Computed values

Within r²SCAN, hexagonal perovskite Ba5Ta4O15 is found to have a mean atomic volume of 14.4 Å3/atom. In the lab, Ba5Ta4O15 (P-3m1) shows a volume of 14.29 Å³/atom (298 K, diffraction).

Within r²SCAN, thallium tetrathiophosphate in Pnma is found to have a mean atomic volume of 27.8 Å3/atom. In experiments on Tl3PS4 (Pnma), the volume is 26.53 Å³/atom (diffraction).